HSE12s gives Y3PSe2 in C2/m a theoretical E_g of 0.0 eV. MS2 gives SnTe3 in P4/nmm, no. 129 (remark: doubtful) a N(E) within ~0.2 eV of E_F of 0.451 states/eV per atom. HSE06 + spin-orbit coupling gives conduction electrons in C6H3KN2O4 in Cc, no. 9 a S at carrier concentration 1e+18 cm⁻³ and T = 900 K of -741 μV K⁻¹, a S at carrier concentration 1e+19 cm⁻³ and T = 900 K of -542 μV K⁻¹, a S at carrier concentration 1e+20 cm⁻³ and T = 900 K of -344 μV K⁻¹ and a S at carrier concentration 1e+21 cm⁻³ and T = 900 K of -149 μV K⁻¹. r²SCAN+rVV10 predicts that Sb2Sr in P2_1/m, no. 11 has a mean Bader atomic volume of strontium of 20.2 Å^3 and a mean Bader atomic volume of antimony of 37.6 Å^3. r²SCAN predicts that F6GaK2Tl in R-3, no. 148 has a V_zz(K) of 1.24 ×10²¹ V/m², a quadrupole asymmetry parameter for potassium of 0.00, a modulus of the potassium nuclear quadrupole coupling e²Qq/h of 1.81 MHz, a highest nuclear quadrupole resonance frequency of potassium of 0.904 MHz, a V_zz(Tl) of 6.11 ×10²¹ V/m² and a quadrupole asymmetry parameter for thallium of 0.00. r²SCAN gives H as an interstitial at the interface of ZrB2(0001) on GaN(0001) (2.85×10¹⁴ per cm²) (remark: a lone dopant may differ; an idealized interface; this method failed its lab check on Si and Ge) an E(interstitial in GaN bulk) − E(main interface site) of 3.12 eV, an interfacial interstitial energy relative to the main interface site of 0.00 eV and an E(interstitial in ZrB2 bulk) − E(main interface site) of 1.85 eV. mBEEF predicts that a neutral vacant S site (site 4 of 8) in NbS8SnW2 in P3m1, no. 156 (36-atom cell) has a N(E) within ~0.4 eV of E_F of 0.136 states/eV per atom. HSE06+D3 gives Br2ClSi in C2/m, no. 12 (at 2 GPa) a theoretical E_g of 5.4 eV. r²SCAN gives GeP4Sr4 in P-43n, no. 218 a cell volume per atom of 27 Å^3/atom. r²SCAN+U predicts that CaMg2O4V in R-3m, no. 166 has a cell volume per atom of 11 Å^3/atom. AM05 predicts that delafossite CuFeO2 in R-3m, no. 166 has a N(E) within ~0.4 eV of E_F of 0.835 states/eV per atom, a spin polarization near E_F of -19.79 % and a largest atomic spin magnetic moment of 3.658 μB. Experimentally, CuFeO2 (R-3m) has an ordered moment of 4.4 μB (for Fe, by neutron diffraction). HSE06 gives CaLa2O6Pb in R-3, no. 148 a theoretical direct gap E_g,dir of 4.660 eV, a modulus of rigidity (Hill average) of 49.64 GPa, a Young's modulus (Voigt–Reuss–Hill average) of 125.9 GPa, an elastic modulus C11 of 201.3 GPa, an elastic modulus C12 of 88.92 GPa and an elastic modulus C13 of 37.52 GPa. r²SCAN predicts that HoNiSn in Pnma, no. 62 has a partial DOS of Ho 5d states at E_F per eV and Ho atom of 0.55, a partial DOS of Ni 3d states at E_F per eV and Ni atom of 0.50, a partial DOS of Sn 5s states at E_F per eV and Sn atom of 0.021 and a partial DOS of Sn 5p states at E_F per eV and Sn atom of 0.38. r²SCAN+rVV10 gives BeC2Y2 in I4/mmm, no. 139 a cell volume per atom of 15 Å^3/atom. BLYP predicts that NaMoF6 in Fm-3m (remark: doubtful: it includes the strain energy of another functional's geometry) has a heat of formation of -2.9 eV atom⁻¹. r²SCAN predicts that AuPd in R-3m, no. 166 has a theoretical E_g of 0.0 eV. r²SCAN shifted to the HSE06 gap gives Ba2O6RbRe in P2_1/c, no. 14 a n_∞ of 2.07, an ion-clamped dielectric constant of 4.29, a refractive index at 589 nm of 2.16, a long-wavelength birefringence of 0.029, an optical anisotropy Δn (589 nm) of 0.033 and a V-number of 16. r²SCAN gives kotulskite (PdTe) a calculated density of 8.94 g/cm³, an energy relative to competing phases of 23 meV atom⁻¹, an atomization energy per atom of 3.54 eV atom⁻¹ and a total DOS at the Fermi energy of 0.53 per eV per atom. In the lab, it shows a density of 9.18 g/cm³ (kotulskite, nickeline type) and a cohesive energy of 626 kJ/mol (heats of formation). r²SCAN predicts that AlHfNTi2 in P4/mmm, no. 123 has a DOS at the Fermi level (SOC included) of 0.54 per eV per atom and a binding energy per atom relative to free atoms (SOC included) of 5.74 eV atom⁻¹. PBEsol gives Ca3Ga2As4 in C2/c (remark: doubtful) a static ε_r of 23. r²SCAN gives Ge8MoRu6W in R3, no. 146 an a of 6.918 Å, a cell parameter along the c axis of 16.90 Å, a calculated density of 10.43 g/cm³ and an avg. NN distance r_NN of 2.453 Å. HSE06 gives BiGaS3 in Ama2, no. 40 a theoretical E_g of 2.4 eV. r²SCAN predicts that Mg2Sr2Zn in C2/c, no. 15 has a hyperbolic window width of 0.00 eV and an interband ε_2 averaged over 800–2500 nm of 38. r²SCAN predicts that Al7Ta6 in R-3m, no. 166 has a ρλ along the worst axis of 17.2 ×10⁻¹⁶ Ω m². HSE06 predicts that S6V2W in C2/m, no. 12 has a theoretical E_g of 0.0 eV. r²SCAN+U gives K3Zn2FeF9 in C2/m an electron mass in a direction 15° away from the perpendicular to the b–c plane of 0.49 m_0, an electron m* (∥ b) of 0.50 m_0 and an electron effective mass along a direction 15° from [001] of 0.51 m_0. r²SCAN gives defect chalcopyrite CdGa2S4 (at 600 K) a phonon frequency at which cumulative κ_lat reaches 50% of the total of 37 cm^-1 and a phonon frequency at which cumulative κ_lat reaches 90% of the total of 67 cm^-1. r²SCAN predicts that CGe3O8 in C2, no. 5 has a heat of formation of -1.5 eV atom⁻¹. r²SCAN+rVV10 predicts that CsSmZnTe3 in Cmcm (at 300 K) has a frequency ω at which the normalized cumulative κ_L of 100 nm grains reaches 50% of 35 cm^-1 and a frequency ω at which the normalized cumulative κ_L of 100 nm grains reaches 90% of 93 cm^-1. r²SCAN predicts that CCaCuFe in P4/nmm, no. 129 has a V_zz(Ca) of -4.15 ×10²¹ V/m², a quadrupole asymmetry parameter for calcium of 0.00, a modulus of the calcium nuclear quadrupole coupling e²Qq/h of 4.09 MHz, a highest nuclear quadrupole resonance frequency of calcium of 0.877 MHz, a V_zz(Fe) of 5.76 ×10²¹ V/m² and a quadrupole asymmetry parameter for iron of 0.00. r²SCAN gives GeLaMg2Si in I4mm, no. 107 a cell volume per atom of 22 Å^3/atom. r²SCAN gives FeN2Sr2 in P-1, no. 2 a VBM offset between the two spin channels of 0.04 eV and a CBM offset between the two spin channels of 0.62 eV.